Experimentally, C6H4S4 (P-1) has a = 8.31, b = 12.78, c = 7.958 Å (100 K, X-ray diffraction, on the paper's own axes). Within HSE06+D3, beta-tetrathiafulvalene (C6H4S4) (at a pressure of 1.5 GPa) is found to have a length of lattice vector a of 7.609 angstrom, a b of 8.215 angstrom, a c-axis length of 12.42 angstrom, a density of 1.825 g/cm3, a mean distance to the closest neighbouring atom of 1.302 angstrom and a minimum first-shell distance around S of 1.724 angstrom.
barium metatantalate (P4/mmm, No. 123) was studied in DFT (r2SCAN), where its length of lattice vector a equals 3.967 angstrom and its c-axis length equals 8.080 angstrom.
Experiment gives KN3 (I4/mcm) a density of 2.04 g/cm³ (293 K). potassium azide (R-3m, No. 166) was studied in DFT (r2SCAN), where its length of lattice vector a equals 4.172 angstrom, its c-axis length equals 16.23 angstrom, its density equals 1.652 g/cm3, its mean distance to the closest neighbouring atom equals 1.595 angstrom, its minimum first-shell distance around K equals 2.853 angstrom and its maximum distance from K to its first-shell neighbors equals 2.853 angstrom.
NiCu4 (I4/m, No. 87) ((001) in-plane biaxial strain of -1.2%) was studied in DFT (r2SCAN), where its length of lattice vector a equals 5.537 angstrom, its c-axis length equals 3.621 angstrom, its density equals 9.361 g/cm3, its mean distance to the closest neighbouring atom equals 2.470 angstrom, its minimum first-shell distance around Cu equals 2.469 angstrom and its maximum distance from Cu to its first-shell neighbors equals 2.526 angstrom.
Cd4Zn3S6Se (R3m) was studied in hybrid DFT (HSE06), where its length of lattice vector a equals 4.034 angstrom, its c-axis length equals 70.13 angstrom, its density equals 4.622 g/cm3 and its mean distance to the closest neighbouring atom equals 2.446 angstrom.
Experimentally, HfMo2 (Fd-3m) has a = 7.555 Å (η, MgCu2 type). Within OFR2, C15 HfMo2 is found to have a length of lattice vector a of 7.507 angstrom.
Iron incorporated on the silicon sublattice in dicobalt silicide (Pnma, No. 62) (with 12.5% iron) was studied in DFT-PBEsol, where its length of lattice vector a equals 4.796 angstrom, its b equals 3.687 angstrom, its c-axis length equals 6.985 angstrom, its mean dopant–neighbour distance over the 10 closest atoms equals 2.396 angstrom and its atomic volume change ΔΩ/Ω0 equals 0.417 %.
Within DFT (r2SCAN), BaZnOS (P63mc) is found to have a length of lattice vector a of 4.056 angstrom, a c-axis length of 12.05 angstrom, a density of 4.849 g/cm3 and a mean distance to the closest neighbouring atom of 2.186 angstrom.
TiSi2C3 (I-4m2, No. 119) (+0.75% axial strain in the [001] direction) was studied in DFT (r2SCAN), where its length of lattice vector a equals 3.145 angstrom, its c-axis length equals 13.71 angstrom, its density equals 3.430 g/cm3, its mean distance to the closest neighbouring atom equals 1.920 angstrom, its minimum first-shell distance around Ti equals 2.026 angstrom and its maximum distance from Ti to its first-shell neighbors equals 2.026 angstrom.
Mg3Zr2 (R-3m, No. 166) was studied in DFT (r2SCAN), where its length of lattice vector a equals 3.227 angstrom, its c-axis length equals 38.82 angstrom, its density equals 3.635 g/cm3, its mean distance to the closest neighbouring atom equals 3.146 angstrom, its minimum first-shell distance around Mg equals 3.190 angstrom and its maximum distance from Mg to its first-shell neighbors equals 3.242 angstrom.
ScSbSe3 (P21/m, No. 11) (-1% axial strain in the [100] direction) was studied in r2SCAN+D3(BJ), where its length of lattice vector a equals 6.926 angstrom, its b equals 3.893 angstrom, its c-axis length equals 9.671 angstrom, its density equals 5.140 g/cm3, its mean distance to the closest neighbouring atom equals 2.672 angstrom and its minimum first-shell distance around Sc equals 2.699 angstrom.
Within DFT (r2SCAN), Sn3Bi2Se3Te3 (C2/m, No. 12) is found to have a length of lattice vector a of 13.85 angstrom, a b of 6.100 angstrom, a c-axis length of 8.637 angstrom, a density of 6.733 g/cm3, a mean distance to the closest neighbouring atom of 2.984 angstrom and a lattice parameter β (conventional cell) of 109.6 °.